{"formula": "cesium yttrium uranium selenide (Cs₂YUSe₄)", "sg": "P2/m, no. 10", "xc": "r²SCAN+rVV10", "size of the spin moment per uranium atom with spin-orbit interaction included [Bohr magnetons]": 2.49, "spin contribution to the total magnetic moment with SOC [μB per formula unit]": 2.89}
{"formula": "LaSc₂Cu intermetallic", "sg": "P4/mmm, no. 123", "xc": "DFT-r2SCAN", "intensity reflection coefficient at 450 nm [%]": 61, "intensity reflection coefficient at 550 nm [%]": 65, "intensity reflection coefficient at 633 nm [%]": 64, "intensity reflection coefficient at 650 nm [%]": 64}
{"formula": "SbTeBr", "sg": "Pnma, no. 62", "xc": "r²SCAN+rVV10", "net magnetization [μB/atom]": 0.00}
{"formula": "P63mc InN(10-10) on F-43m BAs(111)B", "xc": "r²SCAN+rVV10 with HSE06 band edges", "valence band step from BAs to InN [eV]": -1.36, "conduction band step from BAs to InN [eV]": -2.43}
{"formula": "Rb2NpO2Br4", "sg": "C2/m", "xc": "r²SCAN+rVV10", "electron DOS effective mass [m_e]": 22, "effective conduction band density of states (300 K) [per cm³]": 2.6e+21, "energy distance to the next-lowest conduction band with the same spin orientation [eV]": 0.00, "m*_DOS,h [m_e]": 27, "valence band effective density of states Nv at 300 K [per cm³]": 3.5e+21, "E(VB) − E(VB−1) in the spin channel of the valence-band maximum [eV]": 0.35}
{"formula": "barium palladium silicide (BaPd₂Si)", "sg": "Pmmn, no. 59", "xc": "DFT-r2SCAN", "interband imaginary permittivity ε″ at 0.5 eV": 9.8, "interband imaginary permittivity ε″ at 0.75 eV": 27, "interband imaginary permittivity ε″ at 1 eV": 23, "interband imaginary permittivity ε″ at 1.25 eV": 19, "interband imaginary permittivity ε″ at 1.5 eV": 19, "interband imaginary permittivity ε″ at 2 eV": 11}
{"formula": "Al₄PAs₂Sb", "sg": "P-4m2, no. 115", "case": "keeping the Ga₄PAs₂Sb lattice", "xc": "PET-OMat-S (machine-learned potential)", "remark": "without LO-TO splitting", "highest phonon wavenumber at q = 0 (without LO–TO splitting) [cm^-1]": 404}
{"formula": "Ca2VF8", "sg": "C2/m", "xc": "r²SCAN+U", "C46 [GPa]": 13.2}
{"formula": "Co2Ge", "sg": "Pnma", "xc": "DFT-r2SCAN", "volume [Å³ per atom]": 11.3}
{"formula": "C₁₃H₁₃N₃O₂", "sg": "P2₁, no. 4", "xc": "r²SCAN+rVV10 shifted to the HSE06 gap", "principal refractive index at 589 nm (axis inclined 24° to c)": 1.61, "refractive index nb at 589 nm": 1.77, "n (λ = 589 nm, E at 43° to a)": 1.87}
{"formula": "Fe3Pt", "sg": "Pm-3n", "xc": "DFT-r2SCAN", "calculated Eg (with SOC) [eV]": 0.00}
{"formula": "rhodium silicide (RhSi)", "sg": "P2₁/c, no. 14", "xc": "BEEF-vdW, with its ensemble's spread", "heat of formation [eV atom⁻¹]": -0.76, "expt.": "RhSi (P213): formation enthalpy -122.17 kJ/mol, or -0.63312 eV/atom"}
{"formula": "C₈H₁₄CaCl₂N₆O₄", "sg": "P-1, no. 2", "xc": "DFT-HSE06", "calculated E_gap [eV]": 4.87}
{"formula": "yttrium iridium telluride (YIrTe)", "sg": "F-43m, no. 216", "xc": "r²SCAN+rVV10", "volume [Å³ per atom]": 22.9}
{"formula": "Y₃RhIr₂InSn₂", "sg": "Amm2, no. 38", "xc": "DFT-r2SCAN", "C44 [GPa]": 36.3, "C55 [GPa]": 60.5, "C66 [GPa]": 59.8}
{"formula": "rubidium potassium mercury oxide (Rb₂K₆Hg₃O)", "sg": "C2/m, no. 12", "xc": "DFT-r2SCAN", "D(EF) [per eV per atom]": 0.56}
{"formula": "Ag₂In₂TeS₃", "sg": "C2, no. 5", "case": "n-type carriers", "xc": "r²SCAN with spin–orbit coupling", "remark": "The undoped crystal's own electrons and holes change the coefficient by 10 μV/K or more up to 10¹⁸ per cm³ at 900 K, and the second set's often at heavier doping and lower temperature too. Those values hang on the gap, and on giving electrons and holes the same relaxation time. r2SCAN usually makes a gap too narrow. HSE06 gives these bands a gap of 1.29 eV", "S at carrier concentration 1e+18 cm⁻³ and T = 300 K [μV K⁻¹]": -227, "S at carrier concentration 1e+19 cm⁻³ and T = 300 K [μV K⁻¹]": -80, "S at carrier concentration 1e+20 cm⁻³ and T = 300 K [μV K⁻¹]": -24}
{"formula": "Pd₂Ni intermetallic", "sg": "I4/mmm, no. 139", "case": "uniaxially strained by +3% along [001], zero transverse strain", "xc": "PBEsol+DMFT", "largest long-lived d-shell local moment in the paramagnetic state [Bohr magnetons]": 0.774, "largest instantaneous d-shell magnetic moment [Bohr magnetons]": 1.064}
{"formula": "Cu₃VS₄(100) (P-43m)/ZrO₂(001) (P4₂/nmc) interface", "xc": "r²SCAN+rVV10", "closest atomic contact across the interface [angstrom]": 1.99}
{"formula": "tungsten oxide (WO₃)", "sg": "Cmcm, no. 63", "case": "positive charge carriers (holes)", "xc": "HSE06 with spin–orbit coupling", "maximum S²σ/τ at 300 K [×10¹⁰ W/(m K² s)]": 31, "maximum S²σ/τ at 600 K [×10¹⁰ W/(m K² s)]": 62, "maximum S²σ/τ at 900 K [×10¹⁰ W/(m K² s)]": 87}
{"formula": "cobalt indium chromium sulfide (CoInCrS₃)", "sg": "P2₁/m, no. 11", "xc": "DFT-r2SCAN", "root-mean-square displacement of Co along one axis at 0 K [angstrom]": 0.046, "root-mean-square displacement of In along one axis at 0 K [angstrom]": 0.062, "root-mean-square displacement of Cr along one axis at 0 K [angstrom]": 0.043, "root-mean-square displacement of S along one axis at 0 K [angstrom]": 0.051}
{"formula": "Ca₅Ag intermetallic", "sg": "P4/mmm, no. 123", "case": "(110) slab, d_slab = 5.3 Å", "xc": "DFT-PBEsol", "electron work function [eV]": 2.70}
{"formula": "CaNi₂TeO₆", "sg": "R3, no. 146", "case": "300 K", "xc": "r²SCAN+U", "lattice thermal conductivity κL in the a direction [W/(m·K)]": 7.7, "b-direction phonon thermal conductivity kph [W/(m·K)]": 7.7, "κL along c [W/(m·K)]": 7.0}
{"formula": "lead hydride (PbH₄)", "sg": "C2/c, no. 15", "xc": "HSE06+D3(BJ)", "calculated min. direct gap [eV]": 4.864}
{"formula": "double perovskite Cs₂NaBiCl₆", "xc": "r²SCAN shifted to the HSE06 gap with spin–orbit coupling", "long-wavelength index of refraction": 1.83, "optical permittivity ε_opt": 3.33, "optical constant n at 589 nm": 1.88, "Abbe number Vd": 18, "energy at which direct absorption first reaches 1 per micrometre [eV]": 4.03, "calculated blueshift of the absorption onset from the bandgap [eV]": 0.32}
{"formula": "monoclinic YO(OH)", "xc": "DFT-r2SCAN", "average self-force constant of Y [N/m]": 253, "average self-force constant of O [N/m]": 269, "average self-force constant of H [N/m]": 285}
{"formula": "ScCo2Sn", "sg": "Fm-3m", "case": "at 20 GPa", "xc": "DFT-r2SCAN", "electronic density of states near the Fermi level (within about 0.2 eV) [states/eV per atom]": 0.308, "mean magnitude of the group velocity on the Fermi surface [10⁵ m/s]": 4.999, "spin polarization around the Fermi energy [%]": 72.19, "maximum atom-resolved spin moment [Bohr magnetons]": 0.761, "expt.": "ScCo2Sn (Fm-3m) at ambient pressure: ordered moment 0.55 μB (for Co, magnetization at 5 K)"}
{"formula": "potassium barium iridium hydride (KBaIrH₆)", "sg": "F-43m, no. 216", "xc": "DFT-r2SCAN", "first-neighbor distance r(Ir–H) [angstrom]": 1.68, "first-neighbor distance r(Ba–H) [angstrom]": 2.85, "first-neighbor distance r(K–H) [angstrom]": 2.85}
{"formula": "cesium europium sulfide (CsEuS₂)", "sg": "P6₃/mmc, no. 194", "xc": "r²SCAN+rVV10", "bulk modulus B [GPa]": 40}
{"formula": "barium neodymium uranium oxide (Ba₂NdUO₆)", "sg": "C2/m, no. 12", "xc": "r²SCAN+U shifted to the HSE06 gap", "refractive index nb at 589 nm": 2.01, "refractive index at 589 nm nearly parallel to a*": 2.02, "principal refractive index at 589 nm (axis inclined 4° to c)": 2.04}
{"formula": "YMgRhIr", "sg": "F-43m", "xc": "DFT-r2SCAN", "plasma frequency [eV]": 6.16, "r.m.s. Fermi speed [×10⁵ m/s]": 7.42, "bulk resistivity × electron mean free path [×10⁻¹⁶ Ω m²]": 9.85}
{"formula": "Ga2B4As3Sb3", "sg": "P3m1", "case": "Si substituting for B (site 3 of 4), 1 in 12", "xc": "DFT-PBEsol", "energy of substitution [eV]": 0.92}